r2SCAN+rVV10 gives C26H26S2 (P-1) an atomic volume of 9.0 Å3/atom. In experiments on C26H26S2 (P-1), the volume is 9.44 Å³/atom (120 K, diffraction). DFT-r2SCAN predicts that tetragonal Ca₂Pt₃InGa₄ (P4̄m2, #115) has a spectral width of the hyperbolic regime of 0.00 eV and an absorptive part ε_2 of the interband dielectric function averaged from 800 to 2500 nm of 34.